orthorhombic CaZrO3 (Pnma) by r²SCAN -> BTE-calculated LTC along the a axis at room temperature using r2SCAN 3.96 W/mK, lattice thermal conductivity along the b axis at room temperature (BTE, r2SCAN) 4.65 W/mK, lattice thermal conductivity along the c axis at room temperature (BTE, r2SCAN) 4.43 W/mK, Λ_50 at room temperature (phonon BTE, r2SCAN) 24.0 nm, mean κ_lat at room temperature with no phonon–isotope scattering (r2SCAN phonon BTE) 4.38 W/mK, four-phonon scattering rate of heat-carrying phonons normalized to their total rate at room temperature (Boltzmann equation, r2SCAN functional) 14.7 % [lab value: thermal conductivity 4.6 W/(m K) (commercial dielectric ceramic grade)]
KDyO2 (R-3m, #166) by r²SCAN -> BTE-calculated LTC along the a axis at room temperature using r2SCAN 11.82 W/mK, lattice thermal conductivity along the b axis at room temperature (BTE, r2SCAN) 11.82 W/mK, lattice thermal conductivity along the c axis at room temperature (BTE, r2SCAN) 4.03 W/mK, Λ_50 at room temperature (phonon BTE, r2SCAN) 33.0 nm, mean κ_lat at room temperature with no phonon–isotope scattering (r2SCAN phonon BTE) 9.31 W/mK, four-phonon scattering rate of heat-carrying phonons normalized to their total rate at room temperature (Boltzmann equation, r2SCAN functional) 8.4 %
TlGaO2 (Ima2) by r²SCAN -> BTE-calculated LTC along the a axis at room temperature using r2SCAN 1.62 W/mK, lattice thermal conductivity along the b axis at room temperature (BTE, r2SCAN) 1.66 W/mK, lattice thermal conductivity along the c axis at room temperature (BTE, r2SCAN) 1.71 W/mK, Λ_50 at room temperature (phonon BTE, r2SCAN) 2.6 nm, mean κ_lat at room temperature with no phonon–isotope scattering (r2SCAN phonon BTE) 1.67 W/mK, four-phonon scattering rate of heat-carrying phonons normalized to their total rate at room temperature (Boltzmann equation, r2SCAN functional) 23.5 %
KAlSb4 (Pnma, #62) by r²SCAN -> BTE-calculated LTC along the a axis at room temperature using r2SCAN 0.66 W/mK, lattice thermal conductivity along the b axis at room temperature (BTE, r2SCAN) 2.91 W/mK, lattice thermal conductivity along the c axis at room temperature (BTE, r2SCAN) 0.69 W/mK, Λ_50 at room temperature (phonon BTE, r2SCAN) 14.6 nm, mean κ_lat at room temperature with no phonon–isotope scattering (r2SCAN phonon BTE) 1.43 W/mK, four-phonon scattering rate of heat-carrying phonons normalized to their total rate at room temperature (Boltzmann equation, r2SCAN functional) 14.7 %
ordered Ti2In0.5Al0.5N (P-3m1, #164) by r²SCAN (remark: without scattering by electrons; metallic, and in good metals electrons carry most of the heat; the lattice part leaves out scattering by electrons, so may be too high) -> BTE-calculated LTC along the a axis at room temperature using r2SCAN 27.45 W/mK, lattice thermal conductivity along the b axis at room temperature (BTE, r2SCAN) 27.45 W/mK, lattice thermal conductivity along the c axis at room temperature (BTE, r2SCAN) 5.78 W/mK, mean κ_lat at room temperature with no phonon–isotope scattering (r2SCAN phonon BTE) 21.36 W/mK, maximum directional lattice thermal conductivity at room temperature from the Boltzmann transport equation with r2SCAN 27.45 W/mK
YAl3N4 (Cm, #8) by r²SCAN -> BTE-calculated LTC along the a axis at room temperature using r2SCAN 22.91 W/mK, lattice thermal conductivity along the b axis at room temperature (BTE, r2SCAN) 43.18 W/mK, lattice thermal conductivity along the c axis at room temperature (BTE, r2SCAN) 20.49 W/mK, Λ_50 at room temperature (phonon BTE, r2SCAN) 59.0 nm, mean κ_lat at room temperature with no phonon–isotope scattering (r2SCAN phonon BTE) 28.43 W/mK, four-phonon scattering rate of heat-carrying phonons normalized to their total rate at room temperature (Boltzmann equation, r2SCAN functional) 2.0 %
BaUO4 (Pbcm, #57) by r²SCAN -> BTE-calculated LTC along the a axis at room temperature using r2SCAN 2.00 W/mK, lattice thermal conductivity along the b axis at room temperature (BTE, r2SCAN) 3.16 W/mK, lattice thermal conductivity along the c axis at room temperature (BTE, r2SCAN) 3.17 W/mK, Λ_50 at room temperature (phonon BTE, r2SCAN) 10.9 nm, mean κ_lat at room temperature with no phonon–isotope scattering (r2SCAN phonon BTE) 2.80 W/mK, four-phonon scattering rate of heat-carrying phonons normalized to their total rate at room temperature (Boltzmann equation, r2SCAN functional) 10.3 %
AgZn2InS4 (I-42m, #121) by r²SCAN -> BTE-calculated LTC along the a axis at room temperature using r2SCAN 3.96 W/mK, lattice thermal conductivity along the b axis at room temperature (BTE, r2SCAN) 3.96 W/mK, lattice thermal conductivity along the c axis at room temperature (BTE, r2SCAN) 3.47 W/mK, Λ_50 at room temperature (phonon BTE, r2SCAN) 60.5 nm, mean κ_lat at room temperature with no phonon–isotope scattering (r2SCAN phonon BTE) 3.85 W/mK, four-phonon scattering rate of heat-carrying phonons normalized to their total rate at room temperature (Boltzmann equation, r2SCAN functional) 27.6 %
Cs4IrO4 (C2/m, #12) by r²SCAN (remark: without scattering by spins) -> BTE-calculated LTC along the a axis at room temperature using r2SCAN 0.76 W/mK, lattice thermal conductivity along the b axis at room temperature (BTE, r2SCAN) 1.19 W/mK, lattice thermal conductivity along the c axis at room temperature (BTE, r2SCAN) 0.79 W/mK, mean κ_lat at room temperature with no phonon–isotope scattering (r2SCAN phonon BTE) 0.96 W/mK, maximum directional lattice thermal conductivity at room temperature from the Boltzmann transport equation with r2SCAN 1.19 W/mK
CeGaSbO6 (P312, #149) by r²SCAN -> BTE-calculated LTC along the a axis at room temperature using r2SCAN 10.56 W/mK, lattice thermal conductivity along the b axis at room temperature (BTE, r2SCAN) 10.56 W/mK, lattice thermal conductivity along the c axis at room temperature (BTE, r2SCAN) 9.58 W/mK, Λ_50 at room temperature (phonon BTE, r2SCAN) 49.1 nm, mean κ_lat at room temperature with no phonon–isotope scattering (r2SCAN phonon BTE) 10.26 W/mK, four-phonon scattering rate of heat-carrying phonons normalized to their total rate at room temperature (Boltzmann equation, r2SCAN functional) 2.6 %
HgInAsSe (R3m, #160) by r²SCAN+rVV10 (remark: without scattering by electrons) -> BTE-calculated LTC along the a axis at room temperature using r2SCAN 1.68 W/mK, lattice thermal conductivity along the b axis at room temperature (BTE, r2SCAN) 1.68 W/mK, lattice thermal conductivity along the c axis at room temperature (BTE, r2SCAN) 1.01 W/mK, mean κ_lat at room temperature with no phonon–isotope scattering (r2SCAN phonon BTE) 1.46 W/mK, maximum directional lattice thermal conductivity at room temperature from the Boltzmann transport equation with r2SCAN 1.68 W/mK
chalcopyrite CuGaS2 by r²SCAN -> BTE-calculated LTC along the a axis at room temperature using r2SCAN 10.58 W/mK, lattice thermal conductivity along the b axis at room temperature (BTE, r2SCAN) 10.58 W/mK, lattice thermal conductivity along the c axis at room temperature (BTE, r2SCAN) 12.04 W/mK, Λ_50 at room temperature (phonon BTE, r2SCAN) 217.7 nm, mean κ_lat at room temperature with no phonon–isotope scattering (r2SCAN phonon BTE) 11.14 W/mK, four-phonon scattering rate of heat-carrying phonons normalized to their total rate at room temperature (Boltzmann equation, r2SCAN functional) 13.7 % [lab value: thermal conductivity 9.3 W/(m K) (295 K)]
ordered ZnTe0.5S0.5 (I-42d, #122) by r²SCAN -> BTE-calculated LTC along the a axis at room temperature using r2SCAN 13.96 W/mK, lattice thermal conductivity along the b axis at room temperature (BTE, r2SCAN) 13.96 W/mK, lattice thermal conductivity along the c axis at room temperature (BTE, r2SCAN) 14.24 W/mK, Λ_50 at room temperature (phonon BTE, r2SCAN) 218.9 nm, mean κ_lat at room temperature with no phonon–isotope scattering (r2SCAN phonon BTE) 14.98 W/mK, four-phonon scattering rate of heat-carrying phonons normalized to their total rate at room temperature (Boltzmann equation, r2SCAN functional) 19.2 %
anti-bixbyite Zn3N2 by r²SCAN -> BTE-calculated LTC along the a axis at room temperature using r2SCAN 2.90 W/mK, lattice thermal conductivity along the b axis at room temperature (BTE, r2SCAN) 2.90 W/mK, lattice thermal conductivity along the c axis at room temperature (BTE, r2SCAN) 2.90 W/mK, Λ_50 at room temperature (phonon BTE, r2SCAN) 31.8 nm, mean κ_lat at room temperature with no phonon–isotope scattering (r2SCAN phonon BTE) 2.93 W/mK, four-phonon scattering rate of heat-carrying phonons normalized to their total rate at room temperature (Boltzmann equation, r2SCAN functional) 10.7 %
foordite (SnNb2O6) by r²SCAN -> BTE-calculated LTC along the a axis at room temperature using r2SCAN 2.16 W/mK, lattice thermal conductivity along the b axis at room temperature (BTE, r2SCAN) 2.34 W/mK, lattice thermal conductivity along the c axis at room temperature (BTE, r2SCAN) 2.86 W/mK, Λ_50 at room temperature (phonon BTE, r2SCAN) 12.1 nm, mean κ_lat at room temperature with no phonon–isotope scattering (r2SCAN phonon BTE) 2.46 W/mK, four-phonon scattering rate of heat-carrying phonons normalized to their total rate at room temperature (Boltzmann equation, r2SCAN functional) 16.3 %
Cu2In2TeS3 (C2) by r²SCAN -> BTE-calculated LTC along the a axis at room temperature using r2SCAN 6.69 W/mK, lattice thermal conductivity along the b axis at room temperature (BTE, r2SCAN) 6.25 W/mK, lattice thermal conductivity along the c axis at room temperature (BTE, r2SCAN) 6.57 W/mK, Λ_50 at room temperature (phonon BTE, r2SCAN) 136.6 nm, mean κ_lat at room temperature with no phonon–isotope scattering (r2SCAN phonon BTE) 6.57 W/mK, four-phonon scattering rate of heat-carrying phonons normalized to their total rate at room temperature (Boltzmann equation, r2SCAN functional) 16.2 %
LiAlW2Si3N8 (P63/mmc, #194) by r²SCAN -> BTE-calculated LTC along the a axis at room temperature using r2SCAN 97.76 W/mK, lattice thermal conductivity along the b axis at room temperature (BTE, r2SCAN) 97.76 W/mK, lattice thermal conductivity along the c axis at room temperature (BTE, r2SCAN) 5.85 W/mK, Λ_50 at room temperature (phonon BTE, r2SCAN) 246.3 nm, mean κ_lat at room temperature with no phonon–isotope scattering (r2SCAN phonon BTE) 72.64 W/mK, four-phonon scattering rate of heat-carrying phonons normalized to their total rate at room temperature (Boltzmann equation, r2SCAN functional) 3.7 %
Ag2Ta4O11 (R-3c, #167) by r²SCAN -> BTE-calculated LTC along the a axis at room temperature using r2SCAN 1.32 W/mK, lattice thermal conductivity along the b axis at room temperature (BTE, r2SCAN) 1.32 W/mK, lattice thermal conductivity along the c axis at room temperature (BTE, r2SCAN) 1.99 W/mK, Λ_50 at room temperature (phonon BTE, r2SCAN) 1.7 nm, mean κ_lat at room temperature with no phonon–isotope scattering (r2SCAN phonon BTE) 1.54 W/mK, four-phonon scattering rate of heat-carrying phonons normalized to their total rate at room temperature (Boltzmann equation, r2SCAN functional) 23.1 %
tetragonal PbTiO3 by r²SCAN -> BTE-calculated LTC along the a axis at room temperature using r2SCAN 6.66 W/mK, lattice thermal conductivity along the b axis at room temperature (BTE, r2SCAN) 6.66 W/mK, lattice thermal conductivity along the c axis at room temperature (BTE, r2SCAN) 3.69 W/mK, Λ_50 at room temperature (phonon BTE, r2SCAN) 24.0 nm, mean κ_lat at room temperature with no phonon–isotope scattering (r2SCAN phonon BTE) 5.69 W/mK, four-phonon scattering rate of heat-carrying phonons normalized to their total rate at room temperature (Boltzmann equation, r2SCAN functional) 14.4 % [lab value: thermal conductivity 2 W/(m K) (single crystal)]
BaSrLuBiO6 (Pc, #7) by r²SCAN -> BTE-calculated LTC along the a axis at room temperature using r2SCAN 2.56 W/mK, lattice thermal conductivity along the b axis at room temperature (BTE, r2SCAN) 2.51 W/mK, lattice thermal conductivity along the c axis at room temperature (BTE, r2SCAN) 2.44 W/mK, Λ_50 at room temperature (phonon BTE, r2SCAN) 23.9 nm, mean κ_lat at room temperature with no phonon–isotope scattering (r2SCAN phonon BTE) 2.50 W/mK, four-phonon scattering rate of heat-carrying phonons normalized to their total rate at room temperature (Boltzmann equation, r2SCAN functional) 14.6 %
Zn2MoO4(TeO3) (P21, #4) by r²SCAN -> BTE-calculated LTC along the a axis at room temperature using r2SCAN 1.68 W/mK, lattice thermal conductivity along the b axis at room temperature (BTE, r2SCAN) 1.33 W/mK, lattice thermal conductivity along the c axis at room temperature (BTE, r2SCAN) 1.31 W/mK, Λ_50 at room temperature (phonon BTE, r2SCAN) 16.8 nm, mean κ_lat at room temperature with no phonon–isotope scattering (r2SCAN phonon BTE) 1.45 W/mK, four-phonon scattering rate of heat-carrying phonons normalized to their total rate at room temperature (Boltzmann equation, r2SCAN functional) 15.2 %
scheelite-type YAsO4 by r²SCAN -> BTE-calculated LTC along the a axis at room temperature using r2SCAN 12.99 W/mK, lattice thermal conductivity along the b axis at room temperature (BTE, r2SCAN) 12.99 W/mK, lattice thermal conductivity along the c axis at room temperature (BTE, r2SCAN) 8.88 W/mK, Λ_50 at room temperature (phonon BTE, r2SCAN) 29.3 nm, mean κ_lat at room temperature with no phonon–isotope scattering (r2SCAN phonon BTE) 11.63 W/mK, four-phonon scattering rate of heat-carrying phonons normalized to their total rate at room temperature (Boltzmann equation, r2SCAN functional) 2.6 %
CdBeSe2 (I-42d, #122) by r²SCAN -> BTE-calculated LTC along the a axis at room temperature using r2SCAN 7.65 W/mK, lattice thermal conductivity along the b axis at room temperature (BTE, r2SCAN) 7.65 W/mK, lattice thermal conductivity along the c axis at room temperature (BTE, r2SCAN) 6.29 W/mK, Λ_50 at room temperature (phonon BTE, r2SCAN) 163.3 nm, mean κ_lat at room temperature with no phonon–isotope scattering (r2SCAN phonon BTE) 7.40 W/mK, four-phonon scattering rate of heat-carrying phonons normalized to their total rate at room temperature (Boltzmann equation, r2SCAN functional) 10.4 %
Na2AuSb (Cmcm, #63) by r²SCAN -> BTE-calculated LTC along the a axis at room temperature using r2SCAN 0.74 W/mK, lattice thermal conductivity along the b axis at room temperature (BTE, r2SCAN) 0.62 W/mK, lattice thermal conductivity along the c axis at room temperature (BTE, r2SCAN) 0.91 W/mK, Λ_50 at room temperature (phonon BTE, r2SCAN) 14.5 nm, mean κ_lat at room temperature with no phonon–isotope scattering (r2SCAN phonon BTE) 0.76 W/mK, four-phonon scattering rate of heat-carrying phonons normalized to their total rate at room temperature (Boltzmann equation, r2SCAN functional) 20.6 %